DFT results

At the PBEsol level, ruthenium (Ru) (at 4.5 GPa) shows an elastic constant C13 of 207.2 GPa, an elastic constant C33 of 739.0 GPa, an elastic constant C44 of 214.5 GPa, a Poisson's ratio (Hill average) of 0.249, a longitudinal speed of sound in a polycrystal of 7.237 km/s and a transverse speed of sound in a polycrystal of 4.185 km/s. In experiments on Ru (P63/mmc) at ambient pressure, the longitudinal speed of sound is 6530 m/s. In experiments on Ru (hcp, P63/mmc) at ambient pressure, the C13 is 168.2 GPa (single crystal, 298 K, adiabatic), the C33 is 624.2 GPa, the C44 is 181 GPa (300 K), the Poisson's ratio is 0.25 (298 K, annealed) and the transverse speed of sound is 3740 m/s.
At the PBEsol level, ScInN2 (P-4m2) shows an elastic constant C13 of 122.8 GPa, an elastic constant C33 of 165.9 GPa, an elastic constant C44 of 60.85 GPa, a Poisson's ratio (Hill average) of 0.359, a longitudinal speed of sound in a polycrystal of 6.154 km/s and a transverse speed of sound in a polycrystal of 2.887 km/s.
According to PBEsol, hexagonal lithium phosphide (P6$_3$/mmc) has an elastic constant C13 of 3.73 GPa, an elastic constant C33 of 108.0 GPa, an elastic constant C44 of 25.82 GPa, a Poisson's ratio (Hill average) of 0.165, a longitudinal speed of sound in a polycrystal of 7.726 km/s and a transverse speed of sound in a polycrystal of 4.896 km/s.
According to r2SCAN, the zirconium tantalum carbide ZrTaC$_2$ (P4/mmm) has an elastic constant C13 of 119.3 GPa, an elastic constant C33 of 633.7 GPa, an elastic constant C44 of 195.1 GPa, a Drude plasma energy (mean over directions) of 6.509 eV, a Drude plasma energy (in the basal plane) of 6.387 eV and a Drude plasma energy (along c) of 6.745 eV.
At the PBEsol level, hexagonal cadmium selenide (at 4 GPa) shows an elastic constant C13 of 57.87 GPa, an elastic constant C33 of 98.92 GPa, an elastic constant C44 of 10.22 GPa, a Poisson's ratio (Hill average) of 0.422, a longitudinal speed of sound in a polycrystal of 3.780 km/s and a transverse speed of sound in a polycrystal of 1.386 km/s. When CdSe (P63mc) is measured, the C44 is 13.2 GPa (at room temperature, on a single crystal). When CdSe (P63mc) at ambient pressure is measured, the C33 is 84.51 GPa (single crystal, 300 K), the Poisson's ratio is 0.37 and the longitudinal speed of sound is 3.68 km/s (polycrystal, 295 K, ultrasonic pulse-echo). When CdSe (hexagonal, class 6mm, P63mc) at ambient pressure is measured, the transverse speed of sound is 1540 m/s, or 1.54 km/s (piezoelectrically stiffened shear mode v4D). When CdSe (wurtzite, P63mc) at ambient pressure is measured, the C13 is 39.26 GPa (single crystal, 298 K, adiabatic).
According to PBEsol, intermetallic Ir$_3$Ag (P4/mmm) has an elastic constant C13 of 194.4 GPa, an elastic constant C33 of 360.6 GPa, an elastic constant C44 of 131.4 GPa, a Poisson's ratio (Hill average) of 0.287, a longitudinal speed of sound in a polycrystal of 4.875 km/s and a transverse speed of sound in a polycrystal of 2.666 km/s.
At the PBEsol level, TiTaRu2 (P4/mmm) shows an elastic constant C13 of 221.9 GPa, an elastic constant C33 of 319.3 GPa, an elastic constant C44 of 93.65 GPa, a Drude plasma energy (mean over directions) of 4.750 eV, a Drude plasma energy (in the basal plane) of 4.670 eV and a Drude plasma energy (along c) of 4.904 eV.
According to PBEsol, GaAl$_2$As$_2$Sb (I$\bar{4}$m2) has an elastic constant C13 of 47.29 GPa, an elastic constant C33 of 97.05 GPa, an elastic constant C44 of 44.54 GPa, a Poisson's ratio (Hill average) of 0.265, a Vickers hardness (empirical estimate) of 5.367 GPa and a longitudinal speed of sound in a polycrystal of 5.029 km/s.
According to r2SCAN, intermetallic TaRhCo$_2$ (P4/mmm) has an elastic constant C13 of 192.3 GPa, an elastic constant C33 of 407.9 GPa, an elastic constant C44 of 193.4 GPa, a Drude plasma energy (mean over directions) of 4.631 eV, a Drude plasma energy (in the basal plane) of 4.579 eV and a Drude plasma energy (along c) of 4.734 eV.
According to PBEsol, ordered Al$_{0.5}$Ga$_{0.5}$N (P$\bar{4}$m2) has an elastic constant C13 of 154.3 GPa, an elastic constant C33 of 274.1 GPa, an elastic constant C44 of 163.3 GPa, a Poisson's ratio (Hill average) of 0.261, a Vickers hardness (empirical estimate) of 16.82 GPa and a longitudinal speed of sound in a polycrystal of 8.525 km/s.
At the PBEsol level, NaNCO (R3m) (+1% biaxial strain in the (0001) plane) shows an elastic constant C13 of 19.00 GPa, an elastic constant C33 of 85.36 GPa, an elastic constant C44 of 1.30 GPa, an energy relative to the unstrained cell of 0.180 meV/atom, a mean in-plane stress, positive in tension of 0.373 GPa and a Poisson's ratio (Hill average) of 0.394.
According to PBEsol, WVN2 (P-6m2) has an elastic constant C13 of 192.4 GPa, an elastic constant C33 of 852.2 GPa, an elastic constant C44 of 203.9 GPa, a Poisson's ratio (Hill average) of 0.235, a longitudinal speed of sound in a polycrystal of 7.719 km/s and a transverse speed of sound in a polycrystal of 4.541 km/s.